We ran r²SCAN+rVV10 on 2H-CrSe<sub>2</sub> (temperature: 600 K) and found that its lattice thermal conductivity within one 100 nm grain (a) is 12 W/(m K), its lattice thermal conductivity within one 100 nm grain (b) is 12 W/(m K) and its lattice thermal conductivity within one 100 nm grain (c) is 0.79 W/(m K). When the (01-12) surface of Cr2(SO4)3 (R-3) (ending in O over O and O) is calculated with r²SCAN+U, the filled surface states above valence top is 0.32 eV, the empty surface states below conduction bottom is 0.62 eV and the tensile surface stress averaged over directions is 0.4 N/m. When ScGdO<sub>2</sub> (R-3m) is calculated with r2SCAN meta-GGA, the electron effective mass is 1.20 electron masses. When Sn<sub>2</sub>Zr<sub>8</sub>C<sub>3</sub>N<sub>3</sub> (P-3m1) is calculated with r2SCAN meta-GGA, the formation energy is -1.27 eV per atom. When GeV2O4F2 (Pnma) is calculated with r²SCAN+U, the magnetic moment is 0.00 μB per atom. When RuFe<sub>4</sub>Nb (F-43m) is calculated with r²SCAN+SOC, the orbital moments (spins along a, Nb) is -0.019 μB, the orbital moments (spins along a, Fe) is 0.048 μB and the orbital moments (spins along a, Ru) is 0.059 μB. When AuCoCaP (P4/nmm) is calculated with r2SCAN meta-GGA (remark: metallic, and in good metals electrons carry most of the heat), the bulk over shear modulus is 2.32, the longitudinal sound speed is 4.26 km/s, the transverse sound speed is 2.23 km/s, the mean sound speed is 2.49 km/s, the Debye temperature is 283 K and the minimum lattice thermal conductivity is 0.70 W/(m K). We ran HSE06 hybrid DFT on alpha-NbO2 (I41/a) and found that its volume is 11.6 Å³ per atom. Experimentally, it has a volume of 11.71 Å³/atom (diffraction). We ran r²SCAN+U on double perovskite TaFeCa<sub>2</sub>O<sub>6</sub> and found that its bulk over shear modulus is 1.87, its longitudinal sound speed is 7.20 km/s, its transverse sound speed is 4.03 km/s, its mean sound speed is 4.48 km/s, its Debye temperature is 588 K and its minimum lattice thermal conductivity is 1.6 W/(m K). When In<sub>3</sub>PdBa<sub>2</sub> (Cm) is calculated with r2SCAN meta-GGA, the resistivity times mean free path along worst axis is 93.4 ×10⁻¹⁶ Ω m². When Y<sub>4</sub>SbAs<sub>2</sub>Se (P2/m) is calculated with r²SCAN+rVV10, the interband ε2 (0.5 eV) is 2.4, the interband ε2 (0.75 eV) is 0.78, the interband ε2 (1 eV) is 0.55, the interband ε2 (1.25 eV) is 1.8, the interband ε2 (1.5 eV) is 3.5 and the interband ε2 (2 eV) is 6.1. When conduction electrons in UPbBa<sub>2</sub>O<sub>6</sub> (Fm-3m) is calculated with HSE06+SOC (remark: The electrons are so heavy that they may hop rather than move in bands, which the calculation assumes), the Seebeck coefficient at 300 K (doping 1e+18 per cm³) is -831 μV/K, the Seebeck coefficient at 300 K (doping 1e+19 per cm³) is -634 μV/K, the Seebeck coefficient at 300 K (doping 1e+20 per cm³) is -436 μV/K and the Seebeck coefficient at 300 K (doping 1e+21 per cm³) is -237 μV/K. We ran r²SCAN+rVV10 on PdSO<sub>4</sub> (Cc) and found that its elastic constant (C46) is 0.0 GPa. We ran r2SCAN meta-GGA on Sb-121 Mossbauer data on CuVSb (P4/nmm) and found that its isomer shift against InSb (Sb) is 0.66 mm/s, its quadrupole coupling (Sb) is 4.56 mm/s, its field gradient Vzz (Sb) is -10.4 ×10²¹ V/m² and its field gradient's asymmetry (Sb) is 0.00. When OsO<sub>3</sub>F<sub>2</sub> (P2<sub>1</sub>/c) (temperature: 300 K) is calculated with r²SCAN+rVV10, the cubic forces at classical thermal displacements percent of harmonic is 13, the four phonon percent of heat carrying phonons scattering is 16 and the tunnelling percent of conductivity is 16. When Zn<sub>9</sub>AgRh<sub>2</sub> (P4/mmm) is calculated with r2SCAN meta-GGA, the interband ε2 (0.5 eV) is 68, the interband ε2 (0.75 eV) is 58, the interband ε2 (1 eV) is 49, the interband ε2 (1.25 eV) is 36, the interband ε2 (1.5 eV) is 20 and the interband ε2 (2 eV) is 13.